DFT results

rutile PdO₂, spin polarization neglected by r²SCAN+rVV10 => volume 10.6 Å³/atom
KFeCl4 (space group P21/c) by r²SCAN+U+rVV10 => volume 25.1 Å³/atom [expt.: KFeCl4 (P21): volume 29.37 Å³/atom (293 K, diffraction)]
rock-salt TlI by GGA-PBEsol => volume 40.6 Å³/atom [expt.: TlI (Pm-3m): volume 36.99 Å³/atom (diffraction)]
RbCuCrF6 (space group I-4m2) by r²SCAN+U => volume 14.2 Å³/atom
RuWMo₂ (space group Fm3̄m, No. 225) by rSCAN => volume 15.3 Å³/atom
half-Heusler TiCoAs (space group F4̄3m, No. 216) by r2SCAN meta-GGA => volume 14.4 Å³/atom
RbYS₂ (space group R3̄m, No. 166), +1.6% biaxial strain parallel to (0001) by GGA-PBEsol => volume 27.0 Å³/atom [expt.: unstrained RbYS2 (R-3m): volume 26.95 Å³/atom (302 K, diffraction)]
Cs₂PaF₇ (space group Pmmn, No. 59) by r²SCAN+rVV10 => volume 21.8 Å³/atom [expt.: Cs2PaF7 (C2/c): volume 18.07 Å³/atom (100 K, diffraction)]
La₂IrO₆ (space group P2/c, No. 13) by r2SCAN meta-GGA => volume 14.8 Å³/atom
In₂ScN₃ (space group P3̄m1, No. 164) by GGA-PBEsol => volume 12.1 Å³/atom
Zn₂SeCl₂ (space group P4̄m2, No. 115) by r²SCAN+rVV10 => volume 23.1 Å³/atom
TaO₂(ClO₂) (space group P2₁, No. 4) by r²SCAN+rVV10 => volume 12.7 Å³/atom
HfTiNb2N4 (space group P2/m), -2% uniaxial strain along [010] by PET-OMat-S (machine-learned potential) => volume 10.8 Å³/atom
YCF (space group C2/m) by r²SCAN+rVV10 => volume 13.9 Å³/atom
AlSb (space group F-43m), +3% uniaxial strain along [001] by PBEsol+SOC => volume 29.7 Å³/atom [expt.: unstrained AlSb (F-43m): volume 28.86 Å³/atom (diffraction)]
BaCaRu₂O₆ (space group Amm2, No. 38) by revTPSS => volume 12.5 Å³/atom